Calculated properties

We ran r2SCAN+rVV10 on C12H14Cr2N2O7 (P21) and found that its Bader partial charge averaged over N sites is -1.33 e, its Bader partial charge averaged over H sites is 0.14 e, its Bader partial charge averaged over Cr sites is 2.16 e, its Bader partial charge averaged over C sites is 0.21 e and its Bader partial charge averaged over O sites is -0.87 e.
When BaAu2SiSe3S (P1) (T/K = 300) is calculated with r2SCAN+rVV10, the κ_L is 1.0 W m⁻¹ K⁻¹, the phonon thermal conductivity of the isotopically pure crystal is 1.0 W m⁻¹ K⁻¹, the phonon thermal conductivity for a grain size of 100 nm is 0.84 W m⁻¹ K⁻¹, the phononic thermal diffusivity is 0.70 mm²/s, the volumetric specific heat at constant volume is 1.47 MJ/(m³ K) and the heat-capacity-weighted anharmonic phonon linewidth as a percentage of frequency is 3.1.
We ran r2SCAN+D3(BJ) on In2GaTeSe2 (P3m1) (-0.8% axial strain in the [11-20] direction) and found that its lowest zone-centre optic mode frequency (negative when imaginary) is 13.31 cm-1.
When LuBi3O6 (R-3) is calculated with HSE06 hybrid DFT, the calculated E_g^dir is 3.58 eV.
We ran r2SCAN+rVV10 on C10H9BrO2 (P-1) and found that its hole effective mass at 19° from the normal to the ab plane is 1.5 m_e, its hole effective mass along a direction 13° from [1−10] is 15 m_e and its hole effective mass along a direction 31° from [11−1] is 31 m_e.
When amorphous Fe41Co38P21 is calculated with r2SCAN meta-GGA (remark: a learned potential made the glass), the harmonic specific heat at 100 K is 0.245 J/(g K), the harmonic specific heat at 150 K is 0.337 J/(g K), the harmonic specific heat at 200 K is 0.388 J/(g K), the harmonic specific heat at 250 K is 0.417 J/(g K), the harmonic specific heat at 300 K is 0.435 J/(g K) and the harmonic specific heat at 400 K is 0.455 J/(g K).
When the (110) facet of KAu(SO4)2 (C2/c) (outermost layer K, subsurface 2 O, from the bulk band edges) is calculated with HSE06 hybrid DFT, the E_vac − E_VBM is 7.9 eV.
We ran DFT-LDA on TiIrCdAl (F-43m) (remark: doubtful: the gap is so narrow that the bands may be inverted) and found that its harmonic average of the effective mass of holes over crystal directions is 0.723 m_e.
We ran r2SCAN+rVV10 with HSE06 band edges on N on the Se site in barium diselenide (C2/c) and found that its unpaired-spin count for q = +1 is 2, its unpaired-spin count for q = 0 is 1 and its unpaired-spin count for q = -1 is 0.00.
We ran r2SCAN+rVV10 shifted to the HSE06 gap on Ba3NpS6 (R-3c) and found that its real part of the refractive index at 589 nm with the electric field perpendicular to c is 2.91 and its refractive index at 589 nm for light polarized along c is 2.61.
When CaNbSi2O7 (C2) is calculated with r2SCAN meta-GGA, the K_0 is 154 GPa.
When Pm-3m YbPd(110) on Fm-3m PbS(110) is calculated with r2SCAN+rVV10, the shortest interfacial contact distance is 2.54 Å and the interface dipole is -0.60 eV.
We ran GGA-PBEsol on Ag2CuSiTe4 (I-42m) and found that its lowest zone-centre optic mode frequency (negative when imaginary) is 46.48 cm-1.
We ran PBEsol + SOC on ordered Hf0.5Ti0.5N (I41/amd) and found that its Drude plasma energy is 7.5 eV, its root mean square electron velocity on the Fermi surface is 0.76 ×10⁶ m/s, its logarithmic moment ω_ln of the Eliashberg function is 27 meV, its α²F(ω)/ω-weighted RMS phonon energy is 36 meV, its EPC constant λ × second moment of the phonon energy ⟨ω²⟩ is 1100 meV² and its phonon energy at 50% of the integrated e-ph coupling strength λ is 24 meV.
When ScZrFe4 (F-43m) is calculated with r2SCAN meta-GGA, the average volume per atom is 15 Å3/atom.
When Ca2Pd3Sn (R-3m) is calculated with HSE06 hybrid DFT, the calculated energy band gap is 0.0 eV.
We ran r2SCAN with HSE06 band edges on a missing O atom in CsY(SeO4)2 (P-3m1) (2d site (1/3, 2/3, 0.09), chemical potentials fixed by the decomposition products) (remark: further charges may be stable; The perfect crystal gains by a distortion that a defect or a carrier set off in another calculation, so it is probably unstable at 0 K, and these numbers are for the undistorted form) and found that its formation energy with the Fermi level at midgap is 0.17 eV.
We ran r2SCAN meta-GGA on Cu3GaAl2Se6 (C2) and found that its centre of the most intense infrared absorption band is 334 cm-1, its intensity of the strongest IR band is 323 km/mol, its combined IR intensity of all vibrational modes is 2538 km/mol and its highest polar LO phonon frequency is 381 cm-1.
We ran r2SCAN meta-GGA on Ca2Zn3 (Cmcm) and found that its maximum ρλ over the transport axes is 18.2 ×10⁻¹⁶ Ω m².
We ran HSE06 hybrid DFT on KRb3Ag4Se4 (I4mm) ([001], [110] shear strain component = +3.6%) (remark: without LO-TO splitting) and found that its ω_max(Γ) is 138 cm-1.
We ran r2SCAN meta-GGA on Y2GaSi2 (Immm) and found that its per-atom electron population of the occupied Y(4d) states is 2.2, its normalized first moment of the occupied Y 4d projected density of states about E_F is -2.05 eV, its per-atom electron population of the occupied Ga(4s) states is 1.1, its normalized first moment of the occupied Ga 4s projected density of states about E_F is -6.43 eV, its per-atom electron population of the occupied Ga(4p) states is 2.2 and its normalized first moment of the occupied Ga 4p projected density of states about E_F is -3.13 eV.
We ran BEEF-vdW on L12 CrPt3 (Pm-3m) and found that its net magnetic moment μ is 0.7 μB per atom. In experiments on it, the saturation moment per atom is 0.63 μB (spontaneous magnetization).
We ran r2SCAN, with independent particles on Hf3PN (Cmcm) and found that its film extinction coefficient at 365 nm is 2.21 and its index of refraction of the film at 365 nm is 2.26.
We ran r2SCAN meta-GGA on CuAuAl2 (Pmm2) and found that its 400–700 nm absorption cross section per volume of a sphere in water in the small-particle limit is 11 μm²/μm³ and its 700–1350 nm absorption cross section per volume of a sphere in water in the small-particle limit is 2.8 μm²/μm³.